Benchmark for A15 V3Sn (Pm-3n)

Lattice constant a: calculated: PBE0 5.088 Å; B3LYP 5.127 Å; HSE 5.09 Å; r2SCANh 5.07 Å; GGA-PBE 4.963 Å; BEEF-vdW 4.968 Å; rVV10 4.979 Å; BLYP 5.024 Å; r2SCAN+D4 5.01 Å; LAK 5.115 Å; GGA-PBEsol 4.9 Å; r²SCAN 4.935 Å; RPBE 5 Å; LDA 4.852 Å | experiment: 4.97 Å (diffraction); 4.94 Å (powder); 4.96 Å (X-ray diffraction); 4.984 Å (A15)
Formation energy: calculated: TM -0.192 eV/atom; LDA -0.101 eV/atom; HSE06+D3 -0.422 eV/atom; BEEF-vdW -0.042 eV/atom; vdW-DF2 0.118 eV/atom; PET-OMat-S (machine-learned potential) -0.072 eV/atom; r2SCAN+rVV10, corrected for spin-orbit coupling -0.164 eV/atom; OFR2 -0.091 eV/atom; GGA-PBE -0.066 eV/atom; MACE-MPA-0 (a learned potential that was trained on PBE), at its own relaxed structure and not DFT's -0.059 eV/atom; PET-OMAD-S (machine-learned potential) -0.108 eV/atom; HSE -0.15 eV/atom; GGA-PBEsol -0.114 eV/atom; r²SCAN -0.107 eV/atom | experiment: -66.9 kJ/mol, or -0.173 eV/atom (formation enthalpy, cubic, 298 K)
Volume: calculated: TM 14.91 Å³/atom; HSE 14.8 Å³/atom; HSEsol 15.84 Å³/atom; GGA-PBE 15.27 Å³/atom; GGA-PBEsol 14.71 Å³/atom; r2SCAN+rVV10 14.9 Å³/atom; rev-vdW-DF2 14.98 Å³/atom; LDA 14.3 Å³/atom; r²SCAN 15.03 Å³/atom; PBE0 16.46 Å³/atom; vdW-DF-cx 14.75 Å³/atom; MS1 15.05 Å³/atom; rVV10 15.43 Å³/atom; SCAN 14.88 Å³/atom | experiment: 15.44 Å³/atom (diffraction); 15.39 Å³/atom (diffraction); 15.35 Å³/atom (diffraction); 14.99 Å³/atom (diffraction)
Debye temperature: calculated: GGA-PBEsol 156 K | experiment: 360 K (A15)
Entropy at 300 K: calculated: PET-OMAD-S (machine-learned potential) 117.9 J/(K mol V3Sn); GGA-PBEsol 120 J/(K mol V3Sn) | experiment: 124.7 J/(mol K) (standard entropy, cubic, 298 K)
Band gap: calculated: GGA-PBEsol 0.00 eV; HSE 0.00 eV; r2SCAN, corrected for spin-orbit coupling 0.00 eV; PBE0 0.69 eV; r2SCAN+D4 0.00 eV; mTASK 0.00 eV; BLYP 0.00 eV; r²SCAN 0.00 eV; LDA 0.00 eV; revPBE+D3 0.00 eV; MS2 0.00 eV; LDA (VWN) 0.00 eV; GGA-PBE 0.00 eV; BEEF-vdW 0.00 eV | experiment: 0 eV (a metal, no gap)